YB2C2 (space group P4/mbm) by PET-OMAD-S (machine-learned potential) -> volume 10 Å³/atom
rutile MgF2 (space group P42/mnm) by PBE+U -> volume 11 Å³/atom; vs observed: volume 10.88 Å³/atom (diffraction)
KAlGe (space group P4/nmm) by r2SCAN -> volume 25 Å³/atom
Sb2Al2P3As (space group P3m1) by PET-OMat-S (machine-learned potential) -> volume 27 Å³/atom
LaAsTe (space group Pnma) by r2SCAN -> volume 29 Å³/atom; vs observed: volume 28.05 Å³/atom (153 K, diffraction)
Sc2NCl2 (space group R-3m) by rev-vdW-DF2 -> volume 17 Å³/atom
sphalerite-type CdSe, +0.8% biaxial strain in the (001) plane by PBE+D3(BJ) -> volume 29 Å³/atom; vs observed: unstrained CdSe (P63mc): volume 28.05 Å³/atom (diffraction)
Ga3Pt (space group Pm-3n) by PET-OMAD-S (machine-learned potential) -> volume 15 Å³/atom
CsYAu4 (space group P6/mmm) by r2SCAN -> volume 28 Å³/atom
TlGaBr2F2 (space group P4/mmm) by r2SCAN -> volume 22 Å³/atom
ScFeC2 (space group P4/nmm), no spin by r2SCAN -> volume 10 Å³/atom
CaMo2As2 (space group I4/mmm) by LDA -> volume 19 Å³/atom
TaPd2 (space group Immm) by r2SCAN -> volume 16 Å³/atom; vs observed: volume 15.36 Å³/atom (diffraction)
Y3GaGe (space group Pnma) by r2SCAN -> volume 25 Å³/atom
TmAl2 (space group Fd-3m) by r2SCAN -> volume 19 Å³/atom
L11 PtCu (space group R-3m) by revPBE -> volume 14 Å³/atom
RbAu (space group P-4m2) by r2SCAN -> volume 37 Å³/atom; vs observed: RbAu (Pm-3m): volume 34.41 Å³/atom (293 K, diffraction)
bcc Fe (space group Im-3m) by PBEsol -> volume 11 Å³/atom; vs observed: volume 11.76 Å³/atom (298 K, diffraction)
Y2FeGa6 (space group Fm-3m) by PBE -> volume 18 Å³/atom
PbGe2Se2S (space group Cc) by r2SCAN+rVV10 -> volume 25 Å³/atom
Hg2CdSe (space group P4/mmm) by r2SCAN+rVV10 -> volume 25 Å³/atom
HgI2 (space group P-3m1) by r2SCAN+D4 -> volume 37 Å³/atom; vs observed: HgI2 (P42/nmc): volume 39.46 Å³/atom (diffraction)
CuCdSbSe4 (space group I-4) by r2SCAN+rVV10 -> volume 26 Å³/atom
CuRhO2 (space group P6_3/mmc) by r2SCAN -> volume 12 Å³/atom; vs observed: CuRhO2 (R-3m): volume 11.71 Å³/atom (diffraction)